First-principles data

NiGaSi [F-43m], (111) slab, NSP calculation by r²SCAN -> surface energy 1.38 J/m²
SrB5O7F3 [Cmc21], at 600 K by r²SCAN -> isochoric heat capacity 3.04 MJ/(m³ K)
BiTaO₄ [I4₁/a] by MACE-MPA-0+D3(BJ) (machine-learned potential) -> volume 13.3 Å³ per atom [experiment: BiTaO4 (Pnna): volume = 13.72 Å³/atom (diffraction)]
Sr₂PdPtZn [Imm2] by r²SCAN -> colour CIELAB (L*) 73, colour CIELAB (a*) -3, colour CIELAB (b*) 3, colour CIELAB (C*) 4
Sb₂Te₂Se/CdI₂ heterobilayer by r2SCAN+rVV10 with HSE06 band edges (remark: this method failed a lab check: barrier for holes) -> hole barrier from the lower sheet into the upper -1.48 eV
wurtzite AlN [P6₃mc], La at the Al position (La_{Al}) by DD-RSH-CAM (remark: further charges may be stable) -> zero phonon line (electron capture at charge +1) 5.21 eV, relaxation energy (electron capture at charge +1) 0.85 eV, mean phonon energy (electron capture at charge +1) 73 meV, lower bound on the Huang Rhys factor (electron capture at charge +1) 11.5, classical barrier to nonradiative capture (electron capture at charge +1) 5.64 eV, emission peak if radiative (electron capture at charge +1) 4.37 eV
Cu2CoGeSe4 [I-42m] by r²SCAN -> energy of formation -0.31 eV per atom
SrCrSn₂F₈ [Pmmm] by r2SCAN+U -> electron mass (along a) 1.5 m_e, electron mass (along c) 8.0 m_e, electron mass (along b) 12 m_e
Zr₄InBiN₂ [P-6m2] by r²SCAN -> states at the Fermi level per eV per atom of its element (Zr 4d) 0.87, states at the Fermi level per eV per atom of its element (In 5s) 0.031, states at the Fermi level per eV per atom of its element (In 5p) 0.24, states at the Fermi level per eV per atom of its element (Bi 6s) 0.019, states at the Fermi level per eV per atom of its element (Bi 6p) 0.60, states at the Fermi level per eV per atom of its element (N 2p) 0.082
RhPt3Al [Cmcm] by r²SCAN -> field gradient Vzz (Rh) 1.95 ×10²¹ V/m², field gradient Vzz (Al) 0.49 ×10²¹ V/m², field gradient's asymmetry (Al) 0.77, quadrupole coupling size (Al) 1.73 MHz, highest NQR line (Al) 0.476 MHz
I-42d AgInS2(101) on I-42d ZnSnP2(101), fit 2 by r2SCAN+rVV10 (remark: this method missed its lab check) -> valence offset (film less substrate) -0.13 eV, conduction offset (film less substrate) -0.62 eV
K₃AcBi₂S₆ [C2/m] by r2SCAN+rVV10 -> energy above hull 0.0 meV/atom, cohesive energy 3.88 eV/atom, density 4.71 g/cm³, formation energy with spin-orbit coupling -1.306 eV/atom
TaFeRu₂ [Fm-3m], (111) slab, terminated by a half layer of Fe over Ru by r²SCAN -> work function 4.22 eV
HfTi3Mn2 [P4/mmm], (101) surface, 8.6 Å film by GGA-PBEsol -> density of states within about 0.2 eV of the Fermi level 1.009 states/eV per atom, spin polarisation near the Fermi level -17.43 %, largest spin moment on one atom 2.838 μB
Sc₃Au₃Sb₄ [I-43d] by r2SCAN+rVV10 -> shear modulus 39 GPa, Young's modulus 102 GPa
FeHC₅O₄ [C2/m] by r²SCAN -> states at the Fermi level per eV per atom of its element (Fe 3d) 0.44, states at the Fermi level per eV per atom of its element (H 1s) 0.00, states at the Fermi level per eV per atom of its element (C 2p) 0.011, states at the Fermi level per eV per atom of its element (O 2p) 0.010
KZn(BH₄)Cl₂ [P2₁/m], (100) slab, terminated by a half layer of K over H and Cl, from the bulk band edges by r²SCAN -> surface electron affinity 0.15 eV
BaNiZrS₃ [Cmcm] by r²SCAN -> absorption of a small sphere in water (400 to 700 nm) 15 μm²/μm³, absorption of a small sphere in water (700 to 1350 nm) 2.8 μm²/μm³
NbZr₃C₂N₂ [Cmmm] by PET-OMAD-S (machine-learned potential) -> energy of formation -1.40 eV per atom
Zn₂FeIrO₆ [P2₁/c] by r2SCAN+U -> shear modulus 80.7 GPa, Young's modulus 214 GPa, Poisson ratio 0.32, density 7.79 g/cm³, hydrostatic bulk modulus 201 GPa, universal anisotropy index 0.14
InGaP₂(001) (P-4m2) [zincblende (100)]/ZnSe(100) (F-43m) junction, fit 2 by r2SCAN+rVV10 (remark: not checked against measurements) -> valence offset (film less substrate) 0.05 eV, conduction offset (film less substrate) -0.34 eV
hexagonal MoTe₂, uniaxial strain ∥ [0001]: -0.5% by r2SCAN+rVV10 -> mean transverse strain 0.042 %
Sc₄CSb₂ [I4/mmm] by r²SCAN -> shear modulus 47.3 GPa, Young's modulus 119 GPa, Poisson ratio 0.26, density 4.93 g/cm³, hydrostatic bulk modulus 83.4 GPa, universal anisotropy index 0.83
Ti₄Mn₃Ir [Pmmm] by r²SCAN -> bulk modulus 149 GPa
Ca₂Pd₆InB [C2/m] by r²SCAN -> electrons per atom (filled shells, B 2p) 2.4, band centre from the Fermi level (filled shells, B 2p) -4.60 eV
Sr₈Cu₃In₄N₅ [Immm] by r²SCAN -> absorption of a small sphere in water (400 to 700 nm) 15 μm²/μm³, absorption of a small sphere in water (700 to 1350 nm) 4.2 μm²/μm³
KLi₆ZrO₆ [R-3m] by r²SCAN -> wavelength (dip in reflectance) 660 nm, reflectance (dip in reflectance) 2 %
Pd2RhSb [F-43m] by r²SCAN -> states at Fermi level with spin-orbit coupling 0.58 per eV per atom
alpha-MoSi2 [I4/mmm] by revTPSS -> energy of formation -0.66 eV per atom [experiment: formation enthalpy = -132 kJ/mol (298 K, Knudsen effusion)]
K₂DyBiTe₄ [P2/m] by r2SCAN+rVV10 (remark: 4f levels left out) -> energy above hull 4 meV/atom, density 5.59 g/cm³, formation energy with spin-orbit coupling -1.152 eV/atom
MgSb₂Se₄ [C2/m], 300 K by r2SCAN+rVV10 -> median free path (heat carriers) 24 nm, median speed (heat carriers) 1.8 km/s, median lifetime (heat carriers) 12 ps
BeAl2SiN4 [I-42m], (102) surface by r2SCAN+rVV10 -> surface ionization energy 5.36 eV